When CaLaSi2 [Amm2] is calculated with PBEsol, the lowest optical phonon at the zone centre (negative if imaginary) is 144.7 cm⁻¹, the electron-phonon coupling constant λ is 0.383 and the electrons' mean free path at 300 K is 4.434 nm.
We ran r2SCAN on V2BC [Amm2] (on the lattice of Ti2BC) and found that its lowest optical phonon at the zone centre (negative if imaginary) is 198.5 cm⁻¹.
We ran PET-OMAD-S (machine-learned potential) on Al2Ga2BP5 [R3m] (with the lattice vectors of Ga2Al2BAs5) and found that its lowest optical phonon at the zone centre (negative if imaginary) is 59.82 cm⁻¹.
We ran PBEsol on InY2RbS4 [P-6m2] and found that its lowest optical phonon at the zone centre (negative if imaginary) is 43.49 cm⁻¹, its mean electronic relative permittivity is 6.568, its long-wavelength refractive index (mean over directions) is 2.563 and its birefringence (extraordinary less ordinary index) is -0.162.
We ran MACE-MPA-0 (machine-learned potential) on PtLa2Se [P4/mmm] and found that its lowest optical phonon at the zone centre (negative if imaginary) is 53.30 cm⁻¹.
When Ti2BaP2 [I4/mmm] is calculated with HSE06, the lowest optical phonon at the zone centre (negative if imaginary) is 83.73 cm⁻¹.
We ran HSE06 on Sc2Cu2S2TeSe [Cm] and found that its lowest optical phonon at the zone centre (negative if imaginary) is 68.90 cm⁻¹.
We ran HSE06 on CaNbOsGa [F-43m] and found that its lowest optical phonon at the zone centre (negative if imaginary) is 149.3 cm⁻¹.
When In2GaAlSb3As [P1] (+2% biaxial strain in the (001) plane, other dimensions held) is calculated with r2SCAN, the lowest optical phonon at the zone centre (negative if imaginary) is 54.96 cm⁻¹.
We ran PBEsol on ZnCdTe2 [R3m] and found that its lowest optical phonon at the zone centre (negative if imaginary) is 24.93 cm⁻¹ and its lattice thermal conductivity across the c axis at 300 K is 4.471 W/(m K). Measurements on Cd0.5Zn0.5Te (alloy, F-43m) find a thermal conductivity of 2.473 W/(m K) (295 K, photopyroelectric diffusivity and effusivity).
When Cd5SSe3Te [R3m] is calculated with HSE06, the lowest optical phonon at the zone centre (negative if imaginary) is 23.75 cm⁻¹.
When Al2InScN4 [R-3m] is calculated with PET-OMat-S+D3(BJ) (machine-learned potential), the lowest optical phonon at the zone centre (negative if imaginary) is 114.2 cm⁻¹, the mean lattice thermal conductivity at 300 K is 11.53 W/(m K), the lattice thermal conductivity across the c axis at 300 K is 12.92 W/(m K), the lattice thermal conductivity along the c axis at 300 K is 8.758 W/(m K) and the mean lattice thermal conductivity at 300 K with a single isotope of each element is 11.54 W/(m K).